Simulation summary

Within N12, RbYRuH6 (F-43m) is found to have an atomic volume of 11.1 Å3/atom.

the yttrium tungsten nitride YWN₃ (#161) (absolute temperature 300 K) was studied in DFT (r2SCAN), where its cubic anharmonicity of the forces at classical thermal amplitudes as a percentage of the harmonic term equals 14, its 4ph percentage of the scattering rate of heat-carrying modes equals 4 and its Wigner coherence term as a percentage of total κ_L equals 6.

Within LDA+U, the strontium platinum tin silicide SrPtSn₂Si (#107) is found to have an atomic volume of 22.5 Å3/atom.

Within r2SCAN with HSE06's shift, amorphous Zn₀.₇₄Sn₀.₁₄Mg₀.₁₂O₁.₁₄ (remark: a learned potential made the glass) is found to have an optical constant n at 633 nm of 2.036.

intermetallic ZrNiZnAl (#216) was studied in DFT (r2SCAN), where its density of states at the Fermi level equals 0.37 per eV per atom.

the terbium rhodium germanide Tb₂Rh₃Ge₅ (#72) was studied in DFT (r2SCAN), where its maximum ρλ over the transport axes equals 33.8 ×10⁻¹⁶ Ω m² and its spin polarization of the current equals 2 %.

Within DFT (r2SCAN), Ti₃CAs (#63) is found to have a temperature coefficient of resistance (TCR) at 300 K of 0.43 % per K, a specific electrical resistance at 77 K of 2.6 μΩ·cm, a 8 nm wire resistivity at 300 K along the best of three axes of 32 μΩ·cm, a current-weighted MFP at 300 K of 5.7 nm, a τ_Drude (300 K) of 15 fs and an electronic thermal conductivity from the Wiedemann–Franz law at 300 K of 22 W/(m·K).

Within r2SCAN+rVV10, amorphous zirconium hafnium oxide (Hf/(Zr+Hf) = 0.43) (remark: a learned potential made the glass) is found to have an electronic dielectric constant of 4.68 and a total static dielectric constant of 24.8.

Within PET-OMat-S (machine-learned potential), HfZr2MoN4 (P2/m) is found to have a Hill-averaged shear modulus G_H of 110.5 GPa, a Young's modulus E in the Hill approximation of 289.9 GPa, a Poisson's ratio (Voigt–Reuss–Hill average) of 0.312, a v_L (polycrystal) of 6.608 km/s, an aggregate shear-wave velocity V_S of 3.454 km/s and a Debye temperature from elastic constants of 509.7 K.

Within revTPSS, C54 TiSi₂ (#70) is found to have a formation enthalpy of -0.71 eV atom⁻¹. In experiments on it, the formation enthalpy is -171 kJ/mol (solute-solvent drop calorimetry).

Within DFT (r2SCAN), intermetallic AgGa₅Al₂ (#1) is found to have a compression modulus of 69 GPa.

Within DFT (r2SCAN), YZrFe₂Ge₂C (#8) is found to have a shear modulus of elasticity of 78.6 GPa, a modulus of elasticity in tension of 196 GPa, a lateral contraction ratio ν of 0.25, a crystal density of 6.82 g cm⁻³, a B of 130 GPa and a universal anisotropic index of 0.44.

Within r2SCAN + spin-orbit coupling, holes in SrHCl (#129) (remark: The holes are so heavy that they may hop rather than move in bands, which the calculation assumes) is found to have a thermoelectric power at 300 K and a carrier density of 1e+18 cm⁻³ of 790 uV/K, a thermoelectric power at 300 K and a carrier density of 1e+19 cm⁻³ of 592 uV/K, a thermoelectric power at 300 K and a carrier density of 1e+20 cm⁻³ of 393 uV/K and a thermoelectric power at 300 K and a carrier density of 1e+21 cm⁻³ of 191 uV/K.

NaTlBeCl4 (P21/m) was studied in r2SCAN + spin-orbit coupling, where its E_g (r2SCAN+SOC) equals 4.48 eV.

La3Pa2UN6 (C2/m) was studied in hybrid DFT (HSE06), where its calculated energy gap equals 0.00 eV.

CsKCu2Cd2S4 (Cmm2) was studied in mBJ, where its calculated energy gap equals 2.57 eV.